Computed values

According to r²SCAN, intermetallic Gd₂Pd₆In in P3̄m1 has a lowest optical phonon at the zone centre (negative if imaginary) of 59.78 cm⁻¹.
According to GGA-PBEsol, intermetallic Sr₂Cu in I4/mmm has a lowest optical phonon at the zone centre (negative if imaginary) of 63.33 cm⁻¹, a resistivity from phonons at 300 K (in the basal plane) of 26.59 μΩ cm, a resistivity from phonons at 300 K (along c) of 23.07 μΩ cm, an electron-phonon coupling constant λ of 0.351 and an electrons' mean free path at 300 K of 6.976 nm.
At the PET-OMAD-S (machine-learned potential) level, Ba2ZnWO6 in Fm-3m (+3.6% biaxial strain in the (110) plane, other dimensions held) shows a lowest optical phonon at the zone centre (negative if imaginary) of 34.36 cm⁻¹.
At the GGA-PBEsol level, CdHgTe₂ (cadmium mercury telluride) in Pmn2₁ shows a lowest optical phonon at the zone centre (negative if imaginary) of 21.59 cm⁻¹, a mean lattice thermal conductivity at 300 K of 1.728 W/(m K) and a mean lattice thermal conductivity at 300 K with a single isotope of each element of 1.736 W/(m K).
At the PET-OMat-S (machine-learned potential) level, Cu₂HgPbS₄ (copper mercury lead sulfide) in I4̄2m (biaxial ε∥ = +1%, (001) plane) shows a lowest optical phonon at the zone centre (negative if imaginary) of 49.57 cm⁻¹.
At the HSE level, ScTiN2 in R-3m shows a lowest optical phonon at the zone centre (negative if imaginary) of 231.3 cm⁻¹.
At the GGA-PBEsol level, Ba₂ScAgO₄ (barium scandium silver oxide) in P4/mmm shows a lowest optical phonon at the zone centre (negative if imaginary) of 76.48 cm⁻¹, a mean electronic relative permittivity of 4.915, a long-wavelength refractive index (mean over directions) of 2.217 and a birefringence (extraordinary less ordinary index) of 0.091.
According to HSE, intermetallic Pd₂PtCu in P4/mmm has a lowest optical phonon at the zone centre (negative if imaginary) of 91.29 cm⁻¹.
At the GGA-PBEsol level, intermetallic Zr₂AuAg in Cmmm shows a lowest optical phonon at the zone centre (negative if imaginary) of 67.53 cm⁻¹, an electron-phonon coupling constant λ of 0.745 and an electrons' mean free path at 300 K of 3.742 nm.
At the SG4 level, FrCdCl3 in Pm-3m (+1.5% shear strain between [110] and [001]) shows a lowest optical phonon at the zone centre (negative if imaginary) of 43.93 cm⁻¹, a mean electronic relative permittivity of 3.641 and a long-wavelength refractive index (mean over directions) of 1.908.
According to r²SCAN, PbOsF₆ (lead osmium fluoride) in R3̄ (remark: doubtful: the run may have ended in a false, metastable or unconverged electronic or spin state) has a lowest optical phonon at the zone centre (negative if imaginary) of -1044 cm⁻¹.
At the GGA-PBEsol level, Al₃NO₃ in R3̄m shows a lowest optical phonon at the zone centre (negative if imaginary) of 224.2 cm⁻¹, a mean lattice thermal conductivity at 300 K of 40.21 W/(m K), a lattice thermal conductivity across the c axis at 300 K of 38.04 W/(m K), a lattice thermal conductivity along the c axis at 300 K of 44.55 W/(m K) and a mean lattice thermal conductivity at 300 K with a single isotope of each element of 40.25 W/(m K).
According to DFT-LDA, SrPdCuGe₂ (strontium palladium copper germanide) in I4̄m2 (at 16 GPa) has a lowest optical phonon at the zone centre (negative if imaginary) of 68.18 cm⁻¹.
At the GGA-PBEsol level, intermetallic Nb₃Zn₂In in P4/mmm shows a lowest optical phonon at the zone centre (negative if imaginary) of 87.18 cm⁻¹.
At the r²SCAN level, Ti2Fe3P2 in R3m shows a lowest optical phonon at the zone centre (negative if imaginary) of 195.7 cm⁻¹.
At the r2SCAN+D4 level, Al₂B₃N₅ in I4̄m2 (at 4 GPa) shows a lowest optical phonon at the zone centre (negative if imaginary) of 221.9 cm⁻¹, a mean electronic relative permittivity of 4.504, a long-wavelength refractive index (mean over directions) of 2.122 and a birefringence (extraordinary less ordinary index) of -0.015.
According to HSE06+D3(BJ), YZnNS in R-3m has a lowest optical phonon at the zone centre (negative if imaginary) of 59.17 cm⁻¹.
According to GGA-PBEsol, TiSi in P63/mmc has a lowest optical phonon at the zone centre (negative if imaginary) of 176.2 cm⁻¹.
According to CHGNet 0.3.0+D3(BJ) (machine-learned potential), Rb4HClBr2 in P2/m (-1% uniaxial strain along [001]) has a lowest optical phonon at the zone centre (negative if imaginary) of 33.69 cm⁻¹.
At the HSE level, Ru2C in Pnnm shows a lowest optical phonon at the zone centre (negative if imaginary) of 122.4 cm⁻¹.
According to HSE, KRbSb₂S₄ in C2 (biaxial ε∥ = +0.8%, (001) plane) has a lowest optical phonon at the zone centre (negative if imaginary) of 41.91 cm⁻¹.
According to HSE, Sn₃InO (tin indium oxide) in Pm3̄m (biaxial ε∥ = -1%, (001) plane) has a lowest optical phonon at the zone centre (negative if imaginary) of -218.3 cm⁻¹.
At the GGA-PBEsol level, LaCuNiGe2 in I-4m2 shows a lowest optical phonon at the zone centre (negative if imaginary) of 49.00 cm⁻¹, a resistivity from phonons at 300 K (in the basal plane) of 20.37 μΩ cm, a resistivity from phonons at 300 K (along c) of 11.18 μΩ cm, an electron-phonon coupling constant λ of 0.349 and an electrons' mean free path at 300 K of 8.509 nm.
According to r²SCAN, GaAlN₂ (gallium aluminum nitride) in Cm has a lowest optical phonon at the zone centre (negative if imaginary) of 159.4 cm⁻¹, a mean electronic relative permittivity of 4.759 and a long-wavelength refractive index (mean over directions) of 2.182. When Al0.5Ga0.5N (alloy, P63mc) is measured, the electronic permittivity is 4.4 (film, in the basal plane, infrared ellipsometry).
According to SevenNet-0+D3(BJ) (machine-learned potential), SrCaI₄ (strontium calcium iodide) in P2/m (biaxial ε∥ = +1%, (100) plane) has a lowest optical phonon at the zone centre (negative if imaginary) of 33.51 cm⁻¹.
At the SevenNet-l3i5 (machine-learned potential) level, Cd₄HgSeTe₄ in R3m (biaxial ε∥ = +0.75%, (0001) plane) shows a lowest optical phonon at the zone centre (negative if imaginary) of 18.30 cm⁻¹.
According to MACE-MPA-0 (machine-learned potential), intermetallic ScPd₂Ga in P6₃/mmc has a lowest optical phonon at the zone centre (negative if imaginary) of 50.45 cm⁻¹.
At the DFT-LDA level, CuAl2-type CuIn₂ shows a lowest optical phonon at the zone centre (negative if imaginary) of 73.64 cm⁻¹.
At the r²SCAN level, CsLiH₂ (cesium lithium hydride) in R3m shows a lowest optical phonon at the zone centre (negative if imaginary) of -166.4 cm⁻¹, a mean electronic relative permittivity of 3.529, a long-wavelength refractive index (mean over directions) of 1.879 and a birefringence (extraordinary less ordinary index) of 0.067.
According to PET-OMat-S (machine-learned potential), HfBa₂S₂Se₂ in I4/mmm has a lowest optical phonon at the zone centre (negative if imaginary) of 54.34 cm⁻¹.
According to GGA-PBEsol, YNbO₄ (yttrium niobium oxide) in P2/c has a lowest optical phonon at the zone centre (negative if imaginary) of 143.5 cm⁻¹, a mean electronic relative permittivity of 4.987, a mean lattice thermal conductivity at 300 K of 6.806 W/(m K), a mean lattice thermal conductivity at 300 K with a single isotope of each element of 6.808 W/(m K) and a long-wavelength refractive index (mean over directions) of 2.233.
According to GGA-PBEsol, intermetallic ZrTa₂Pd₃Zn₆ in Imm2 has a lowest optical phonon at the zone centre (negative if imaginary) of 32.70 cm⁻¹.